{"compound": "orthorhombic Pt₃NiFe₂", "space_group": "Cmmm, orthorhombic", "method": "r²SCAN", "CIELAB lightness L*": 83, "CIELAB a*": 0.00, "colour coordinate b*": -2, "C*_ab": 2}
{"compound": "MnCo2Sn", "space_group": "Fm-3m", "system": "-3% biaxial strain in the (001) plane", "method": "GGA-PBEsol", "magnetization M [μB/atom]": 1.3, "lab value": "unstrained MnCo2Sn (Fm-3m): saturation moment per atom 1.27 μB (saturation magnetisation)"}
{"compound": "cubic AlN", "space_group": "F4̄3m, cubic", "method": "r²SCAN", "incompressibility [GPa]": 212, "lab value": "AlN (wurtzite, P63mc): bulk modulus 208 GPa"}
{"compound": "GaPO4", "space_group": "C2221", "method": "r²SCAN", "remark": "signs depend on the cell's orientation", "electronic contribution to the Pockels coefficient r63 [pm/V]": 0.45, "electronic contribution to the Pockels coefficient r52 [pm/V]": 0.45, "electronic contribution to the Pockels coefficient r41 [pm/V]": 0.46}
{"compound": "ZnIn2SnF6", "space_group": "R-3", "method": "r²SCAN", "computed spin-orbit-corrected direct band-gap energy [eV]": 2.40}
{"compound": "monoclinic Zn₂Si₂SbAs₃", "space_group": "C2, monoclinic", "system": "aluminum substituting for zinc (Al_Zn), in the growth that favours it most", "method": "r2SCAN with HSE06 band edges", "formation energy ΔE_f with the Fermi level at the center of the bandgap [eV]": 0.70}
{"compound": "MnIn2I4", "space_group": "P21/m", "method": "r2SCAN+U+rVV10", "electric field gradient V_zz at Mn [×10²¹ V/m²]": 1.32, "manganese electric field gradient (EFG) asymmetry parameter": 0.14, "Mn NQCC (absolute value) [MHz]": 10.5, "highest nuclear quadrupole resonance frequency of manganese [MHz]": 3.14}
{"compound": "tetragonal VHfO₄", "space_group": "I4₁md, tetragonal", "system": "+1.5% uniaxial strain along [100]", "method": "MACE-MPA-0 (machine-learned potential)", "remark": "doubtful: the cells may differ in a second way, such as a distortion that only some of them made, so their differences needn't come from the stated change", "strain energy E_s [meV/atom]": 2.967, "stress along the uniaxial loading direction (positive for tension) [GPa]": 2.674}
{"compound": "monoclinic TiSrSi₂O₇", "space_group": "C2, monoclinic", "method": "r2SCAN shifted to the HSE06 gap", "long-wavelength index of refraction": 1.85, "high-frequency dielectric constant": 3.42, "refractive index n (λ = 589 nm)": 1.89, "optical birefringence (λ → ∞)": 0.039, "double refraction for 589 nm light": 0.042, "V-number": 31}
{"compound": "cubic RuAlO₃", "space_group": "Pm3̄m, cubic", "method": "GGA-PBEsol", "remark": "doubtful", "ΔH_f [eV/atom]": -0.8}
{"compound": "trigonal Ti₈Ge₂C₃N₃", "space_group": "P3̄m1, trigonal", "method": "r²SCAN", "nearest-neighbour Ti–C distance [Å]": 2.07, "nearest-neighbour Ti–N distance [Å]": 2.09, "nearest-neighbour Ti–Ge distance [Å]": 2.72}
{"compound": "orthorhombic FeOTe", "space_group": "Pmma, orthorhombic", "method": "r2SCAN+rVV10", "Fe 3d partial density of states at the Fermi level per eV per Fe atom": 1.35, "O 2p partial density of states at the Fermi level per eV per O atom": 0.094, "Te 5s partial density of states at the Fermi level per eV per Te atom": 0.023, "Te 5p partial density of states at the Fermi level per eV per Te atom": 0.23}
{"compound": "monoclinic Zn₃Ni₂Hf₂", "space_group": "C2/m, monoclinic", "method": "r²SCAN", "remark": "metallic, and in good metals electrons carry most of the heat", "B/G ratio": 2.28, "longitudinal speed of sound [km s⁻¹]": 4.61, "sound velocity v_T (shear mode) [km s⁻¹]": 2.43, "Debye velocity [km s⁻¹]": 2.72, "T_Debye [K]": 329, "minimal lattice thermal conductivity (k_min) [W/(m·K)]": 0.87}
{"compound": "tetragonal Pd₂AuMg", "space_group": "P4/mmm, tetragonal", "method": "PET-OMat-S (machine-learned potential)", "lowest zone-centre optic mode frequency (negative when imaginary) [cm^-1]": 101.5}
{"compound": "monoclinic NaBS₂O₈", "space_group": "P2/c, monoclinic", "system": "fluorine substituting for oxygen (F_O), site 4g at 0.16 0.15 0.99", "method": "r2SCAN with HSE06 band edges", "number of unpaired electrons in the +1 charge state": 0.00, "number of unpaired electrons in the 0 charge state": 1, "number of unpaired electrons in the -1 charge state": 0.00}
{"compound": "tetragonal Al₂Ru", "space_group": "I4/mmm, tetragonal", "system": "+0.75% biaxial strain in the (100) plane", "method": "r²SCAN", "c lattice constant [Å]": 8.502, "mass per unit volume [g/cm^3]": 6.201, "avg. NN distance r_NN [Å]": 2.589, "minimum first-shell distance around Ru [Å]": 2.589, "longest Ru bond length in the first coordination shell [Å]": 3.145, "strain component in the direction normal to (100) [%]": -0.508, "lab value": "unstrained Al2Ru (Fddd): density 6.206 g/cm³ (X-ray)"}
{"compound": "Mg5AgGa4", "space_group": "P4/mmm", "method": "r²SCAN", "average Bader volume per Mg atom [Å3]": 6.5, "average Bader volume per Ag atom [Å3]": 30.5, "average Bader volume per Ga atom [Å3]": 30.5}
{"compound": "CaPdIrO6", "space_group": "P-31c", "method": "r²SCAN", "incompressibility [GPa]": 109}
{"compound": "Ba4SrZn5", "space_group": "P4/mmm", "method": "r²SCAN", "interband part of Im ε(ω) at a photon energy of 3 eV": 3.2, "interband part of Im ε(ω) at a photon energy of 5 eV": 3.1}
{"compound": "InGaAsP", "space_group": "R3m", "system": "(11-20) surface, ending in InGaAsP over InGaAsP", "method": "r2SCAN+rVV10", "isotropic surface stress f (tensile positive) [N/m]": 0.9}
{"compound": "tetragonal Bi₂Au₂O₂SSe", "space_group": "P4mm, tetragonal", "method": "DFT-LDA", "ΔH_f [eV/atom]": -0.7}
{"compound": "TiWNiAl5", "space_group": "P2", "method": "DFT-LDA", "density of states within about 0.2 eV of the Fermi energy [states/eV per atom]": 0.602}
{"compound": "KMgGaF6", "space_group": "Imma", "method": "r²SCAN", "electric field gradient V_zz at K [×10²¹ V/m²]": -0.87, "potassium electric field gradient (EFG) asymmetry parameter": 0.43, "K NQCC (absolute value) [MHz]": 1.27, "highest nuclear quadrupole resonance frequency of potassium [MHz]": 0.655, "electric field gradient V_zz at Mg [×10²¹ V/m²]": -1.43, "magnesium electric field gradient (EFG) asymmetry parameter": 0.22}
{"compound": "orthorhombic Sn₂NiY", "space_group": "Cmcm, orthorhombic", "method": "r²SCAN", "electric field gradient V_zz at Y [×10²¹ V/m²]": 4.26, "yttrium electric field gradient (EFG) asymmetry parameter": 0.33, "electric field gradient V_zz at Ni [×10²¹ V/m²]": 1.29, "nickel electric field gradient (EFG) asymmetry parameter": 0.86, "Ni NQCC (absolute value) [MHz]": 5.06, "highest nuclear quadrupole resonance frequency of nickel [MHz]": 2.83}
{"compound": "B1 LaBi(100) on top of cubic Co₂MnSi(111)", "method": "r2SCAN+rVV10", "separation work [J m⁻²]": 2.19, "shortest film–substrate distance [Å]": 2.48, "contact potential difference Φ(LaBi) − Φ(Co₂MnSi) [eV]": -0.10}
{"compound": "amorphous Ge39Se30.5Te30.5", "method": "r2SCAN+D3", "remark": "a learned potential made the glass", "per-atom formation energy [eV/atom]": -0.061}
{"compound": "tetragonal Ni₉Ti₂Y", "space_group": "P4/mmm, tetragonal", "method": "r²SCAN", "interband part of Im ε(ω) at a photon energy of 0.5 eV": 7.6, "interband part of Im ε(ω) at a photon energy of 0.75 eV": 9.8, "interband part of Im ε(ω) at a photon energy of 1 eV": 23, "interband part of Im ε(ω) at a photon energy of 1.25 eV": 44, "interband part of Im ε(ω) at a photon energy of 1.5 eV": 43, "interband part of Im ε(ω) at a photon energy of 2 eV": 41}
{"compound": "Zn8TeSe7", "space_group": "F-43m", "system": "interstitial H, in the growth that favours it most", "method": "r2SCAN with HSE06 band edges", "formation energy ΔE_f with the Fermi level at the center of the bandgap [eV]": 1.98}
{"compound": "monoclinic NiV", "space_group": "P2/m, monoclinic", "method": "r2SCAN+rVV10", "remark": "doubtful: the cells may differ in a second way, such as a distortion that only some of them made, so their differences needn't come from the stated change", "density of states within about 0.4 eV of the Fermi energy [states/eV per atom]": 0.973}
{"compound": "rhombohedral CuGeAsS", "space_group": "R3m, rhombohedral", "system": "silicon substituting for germanium (Si_Ge), 1 in 13", "method": "r²SCAN", "substitution energy [eV]": -0.4}
{"compound": "monoclinic Be₂Si₂As₃P", "space_group": "C2, monoclinic", "method": "r²SCAN", "E(VB) − E(VB−1) [eV]": 0.00}
{"compound": "usovite-type V₂CuCaBa₂F₁₄", "method": "r2SCAN+U", "B/G ratio": 1.95, "longitudinal speed of sound [km s⁻¹]": 4.61, "sound velocity v_T (shear mode) [km s⁻¹]": 2.55, "Debye velocity [km s⁻¹]": 2.84, "T_Debye [K]": 353, "minimal lattice thermal conductivity (k_min) [W/(m·K)]": 0.94}